First-principles data

## CoNiZn₂ (space group P4/mmm)
hybrid DFT (HSE06) results
density of states within about 0.2 eV of the Fermi energy: 0.324 states/eV per atom
mean Fermi velocity ⟨vF⟩: 5.733 10⁵ m/s
shear modulus (VRH average): 82.68 GPa
Hill Young's modulus EH: 212.1 GPa
C11: 295.3 GPa
C12: 55.62 GPa

## CaCTeO₅ (space group Pbca), 600 K
DFT (r2SCAN) results
frequency at 50% cumulative lattice thermal conductivity: 47 cm-1
frequency at 90% cumulative lattice thermal conductivity: 173 cm-1

## orthorhombic Pr₂SiO₄Te, start: r²SCAN
G₀W₀@r²SCAN results
remark: 4f levels left out
smallest direct energy gap from single-shot GW with r²SCAN orbitals and eigenvalues: 3.69 eV
minimum direct gap minus fundamental gap from G0W0 on top of r2SCAN: 0.00 eV

## LaRh₄Sn₆ (space group I4̄2m)
DFT (r2SCAN) results
L* (CIELAB colour): 77
CIE 1976 a* coordinate: -2
CIELAB b*: 1
C* value in CIELAB color space: 3

## BaN6 (space group P21/m), (010) surface, 4.3 Å film
DFT (r2SCAN) results
surface EA: 2.00 eV

## orthorhombic Ca₂Si (space group Pnma)
DFT (r2SCAN) results
r2SCAN electron-phonon coupling constant λ at a doping of 0.05 electrons per atom: 0.18
logarithmic moment ω_log of the r2SCAN Eliashberg spectral function at a doping level of 0.05 e⁻/atom: 15.6 meV
r2SCAN superconducting transition temperature from anisotropic theory with 0.05 added electrons per atom: 0.0 K
Tc at 0.05 e/atom electron doping (r2SCAN): 0.0 K

## TaFeNiIr (space group Pmmm)
DFT (r2SCAN) results
unscreened intraband plasma energy: 4.05 eV
lowest principal unscreened plasma frequency: 3.97 eV
lowest bulk plasmon energy: 15.97 eV
solar absorptance of an opaque sample: 41 %
luminous transmittance T_lum for a 10 nm thin film: 9 %
spectral width of the indefinite-permittivity range: 0.00 eV

## Ni₇B₃ (space group P6₃mc)
DFT (r2SCAN) results
σ_abs/V for a small spherical nanoparticle in water at λ = 400–700 nm: 19 μm²/μm³
σ_abs/V for a small spherical nanoparticle in water at λ = 700–1350 nm: 5.5 μm²/μm³

## Pt₅ZnGe (space group P4/mmm)
DFT (r2SCAN) results
modulus of rigidity: 73.8 GPa
elastic modulus: 199 GPa
negative ratio of transverse to axial strain: 0.35
volumetric mass density: 16.9 g/cm³
B: 214 GPa
Ranganathan–Ostoja-Starzewski anisotropy index: 0.47

## kesterite-type Cu₂ZnGeS₄, Ir substituting for Zn, 1/4 substitution
DFT (r2SCAN) results
energy of substitution: 3.01 eV

## Ti₃O₃F₆·H₂O (space group Cmm2)
r²SCANh results
remark: without LO-TO splitting
highest phonon wavenumber at q = 0 (without LO–TO splitting): 3922 cm-1

## Zn₂Ga₂O₅ (space group R3m), 300 K
DFT (r2SCAN) results
phonon thermal conductivity (κph): 10 W/(m K)
lattice thermal conductivity κ_pure of isotopically pure material: 10 W/(m K)
lattice contribution to the thermal conductivity with 100 nm grains: 7.0 W/(m K)
lattice thermal diffusivity αL: 3.5 mm²/s
constant-volume heat capacity: 2.93 MJ/(m³ K)
mode-heat-capacity-weighted average anharmonic linewidth as a percentage of frequency: 3.0

## Ga₂B₃N₅ (space group Cm), (010) plane strained biaxially by +0.75%
GW (G₀W₀@r²SCAN) results
calculated band gap: 4.16 eV

## WNiPd (space group Cmcm)
DFT (r2SCAN) results
unscreened intraband plasma energy: 5.53 eV
lowest principal unscreened plasma frequency: 3.91 eV
lowest bulk plasmon energy: 13.82 eV
solar absorptance of an opaque sample: 39 %
luminous transmittance T_lum for a 10 nm thin film: 14 %
spectral width of the indefinite-permittivity range: 0.00 eV

## SmIr2Ge2 (space group P4/nmm), neutral Ge vacancy, site 2b at 0.75 0.25 0.5, Ge-rich
DFT (r2SCAN) results
formation energy of the unrelaxed defect: 2.02 eV
net magnetic moment change without the 4f contribution: 0.0 μ_B

## ZrF4 (space group P-1)
DFT (r2SCAN) results
C11: 173 GPa
C12: 91.4 GPa
C13: 35.4 GPa
C22: 184 GPa
C23: 48.8 GPa
C33: 101 GPa

## C₅Si₃ (space group Amm2)
hybrid DFT (HSE06) results
lowest ω_opt(Γ) (< 0 if imaginary): 128.0 cm-1

## Zn₂P₂Se₆ (space group R3̄), 300 K
r²SCAN+rVV10 results
median phonon mean free path for heat conduction: 18 nm
median group velocity vg of the heat carriers: 2.1 km s⁻¹
κ-weighted median phonon relaxation time: 8.3 ps

## Li₄(OH)₃Br (space group P2₁/m)
DFT (r2SCAN) results
orientation-averaged linear expansion coefficient α(300 K): 28.0 ×10⁻⁶ K⁻¹
average Gruneisen parameter at 300 K: 0.71
thermal pressure slope αV·KT at 300 K: 1.6 MPa/K
relative volume increase due to zero-point motion: 1.88 % of volume
V(300 K): 12.37 A^3/atom
crystal density (300 K): 1.94 g/cm³
expt.: volume = 12.19 Å³/atom (diffraction); Li4(OH)3Br (phase not stated): density = 1.85 g/cm³ (solid close to peritectic temperature (289 C))

## NiPdIn₄ (space group P4/mmm)
DFT (PBEsol) results
lowest ω_opt(Γ) (< 0 if imaginary): 81.82 cm-1

## Ba₇At₂Cl₁₂ (space group P6̄)
r²SCAN+rVV10 results
V/N: 31.2 A^3/atom

## Ti₂TaCd (space group Fm3̄m)
MS-B86bl results
V/N: 17.6 A^3/atom

## ErRh₂Si₂ (space group I4/mmm)
DFT (r2SCAN) results
unscreened plasma frequency: 4.4 eV
square root of the mean-square Fermi velocity: 0.52 ×10⁶ m/s
logarithmic moment ωln of the Eliashberg function: 22 meV
coupling-weighted RMS phonon energy: 30 meV
product λ⟨ω²⟩ of electron-phonon coupling strength and mean-square phonon energy: 310 meV²
λ-weighted median phonon energy: 20 meV

## Zn₃Fe₂Al₄Te₁₂ (space group P1)
hybrid DFT (HSE06) results
calculated band gap: 1.32 eV

## ErTlS₂ (space group R3̄m)
hybrid DFT (HSE06) results
largest local magnetic moment (spin contribution): 2.998 μ_B

## FeSi₂₂O₄₄(PO₄) (space group P1)
DFT (r2SCAN) results
remark: the magnetic order is undecided
maximum magnetic moment on an individual atom: 3.73 μ_B

## Y5Pd2Pt (space group I4/mcm)
DFT (r2SCAN) results
Y 4d PDOS at EF (states/eV/Y atom): 1.22
Pd 4d PDOS at EF (states/eV/Pd atom): 0.15
Pt 5d PDOS at EF (states/eV/Pt atom): 0.20

## BaCO3 (space group Pmmn), K on Ba's site, in the growth that favours it most
r²SCAN with HSE06 band edges results
remark: further charges may be stable
formation energy with the Fermi level at midgap: -1.22 eV

## LaRuIrGa₂ (space group I4̄m2)
DFT (r2SCAN) results
5d orbital population per Ir atom (occupied states): 8.0
iridium 5d band centre (filled states only, Fermi level at zero): -2.63 eV
4s orbital population per Ga atom (occupied states): 1.1
gallium 4s band centre (filled states only, Fermi level at zero): -7.09 eV
4p orbital population per Ga atom (occupied states): 2.1
gallium 4p band centre (filled states only, Fermi level at zero): -2.98 eV

## Sr4Ca3Pt2 (space group C2/m)
DFT (r2SCAN) results
bulk modulus B0: 22 GPa

## Bi₂O₂S (space group Pnnm)
HSE06+SOC results
intrinsic electrical conductivity divided by the relaxation time at 900 K: 0.0043 ×10¹⁸ per Ω m s

## ZnTe (space group P6₄22), uniaxial strain ε = +1.5% along [0001]
Stillinger-Weber (force field) results
remark: doubtful: it relaxed to a cell whose proportions differ from the given one's by over 8%
lowest ω_opt(Γ) (< 0 if imaginary): 55.00 cm-1